r²SCAN+rVV10 run on RbZrS2 (#166) finished: calculated density = 4.27 g cm⁻³, decomposition energy (negative if stable) = 25 meV per atom, E_coh = 4.99 eV per atom, Fermi-level density of states = 0.41 per eV per atom
r²SCAN+D4 run on TiNbCl (P4/nmm) finished: calculated density = 5.35 g cm⁻³, decomposition energy (negative if stable) = 188 meV per atom, Fermi-level density of states = 0.69 per eV per atom
r²SCAN run on Pb2HfGeO6 (#225) finished: calculated density = 10.08 g cm⁻³, E_coh = 5.45 eV per atom
r²SCAN run on ErFeC2 (Amm2) finished: calculated density = 8.59 g cm⁻³, decomposition energy (negative if stable) = 28 meV per atom, Fermi-level density of states = 0.40 per eV per atom
r²SCAN+rVV10 run on KAg2Cl3 (Immm) finished: calculated density = 4.10 g cm⁻³, decomposition energy (negative if stable) = 29 meV per atom, E_coh = 3.05 eV per atom
r²SCAN run on Cu2ReO3(CN)3 (#146) finished: calculated density = 3.45 g cm⁻³, decomposition energy (negative if stable) = 385 meV per atom, E_coh = 5.30 eV per atom
PBE run on TlTaF6 (R-3m) finished: calculated density = 5.48 g cm⁻³, decomposition energy (negative if stable) = -137 meV per atom, E_coh = 5.13 eV per atom
r²SCAN run on PdPtCu (#160) finished: calculated density = 14.36 g cm⁻³, E_coh = 4.65 eV per atom, Fermi-level density of states = 0.95 per eV per atom
r²SCAN run on BaCaSbAs (#19) finished: calculated density = 4.48 g cm⁻³, decomposition energy (negative if stable) = 75 meV per atom, E_coh = 3.57 eV per atom
r²SCAN run on NaSiBO4 (#82) finished: calculated density = 2.79 g cm⁻³
PBEsol run on In4P3Bi (#121) finished: calculated density = 5.630 g cm⁻³, average nearest-neighbor distance = 2.593 angstrom, unit-cell parameter a = 6.086 angstrom, unit cell dimension c = 12.12 angstrom, mean distance between the bismuth site and the 4 closest atoms = 2.830 angstrom
r²SCAN+U run on ZnMn2O3 (#44) finished: calculated density = 4.84 g cm⁻³, decomposition energy (negative if stable) = 16 meV per atom
r²SCAN run on Ti2Nb2Ga (#139) finished: calculated density = 6.91 g cm⁻³, decomposition energy (negative if stable) = 35 meV per atom, E_coh = 5.27 eV per atom, Fermi-level density of states = 0.96 per eV per atom
r²SCAN+U run on CrWCl6 (P312) finished: calculated density = 3.67 g cm⁻³, decomposition energy (negative if stable) = 3 meV per atom
PBE run on MnSiB (#63), NSP calculation finished: calculated density = 5.54 g cm⁻³, E_coh = 5.05 eV per atom, Fermi-level density of states = 0.92 per eV per atom
r²SCAN+rVV10 run on AgVI3 (R-3) finished: calculated density = 5.67 g cm⁻³, decomposition energy (negative if stable) = 24 meV per atom, E_coh = 3.09 eV per atom
PBEsol run on L12 YPt3 (#221) finished: calculated density = 16.68 g cm⁻³, average nearest-neighbor distance = 2.874 angstrom, unit-cell parameter a = 4.064 angstrom, mean distance between the platinum site and the 12 closest atoms = 2.874 angstrom; vs experiment: a = 4.069 Å (X-ray diffraction)
r²SCAN run on LaSbSe (#129) finished: calculated density = 6.65 g cm⁻³, decomposition energy (negative if stable) = -106 meV per atom, E_coh = 4.76 eV per atom, Fermi-level density of states = 0.09 per eV per atom
r²SCAN+U run on CoNbO4 (#109) finished: calculated density = 5.82 g cm⁻³
PBE run on HfCrAl6 (#65) finished: calculated density = 5.12 g cm⁻³, decomposition energy (negative if stable) = 69 meV per atom, E_coh = 4.10 eV per atom, Fermi-level density of states = 0.40 per eV per atom
r²SCAN+D4 run on hexagonal GST-225 finished: calculated density = 6.31 g cm⁻³, decomposition energy (negative if stable) = 24 meV per atom; vs experiment: density = 6.441 g/cm³ (trigonal, X-ray density)
r²SCAN run on CoWN2 (#194) finished: calculated density = 11.63 g cm⁻³, E_coh = 5.80 eV per atom, Fermi-level density of states = 0.035 per eV per atom
r²SCAN run on SbAsO4 (#141) finished: calculated density = 5.31 g cm⁻³, decomposition energy (negative if stable) = 141 meV per atom, E_coh = 4.05 eV per atom
r²SCAN run on RbCdP7 (P321) finished: calculated density = 2.66 g cm⁻³, decomposition energy (negative if stable) = 29 meV per atom, E_coh = 3.09 eV per atom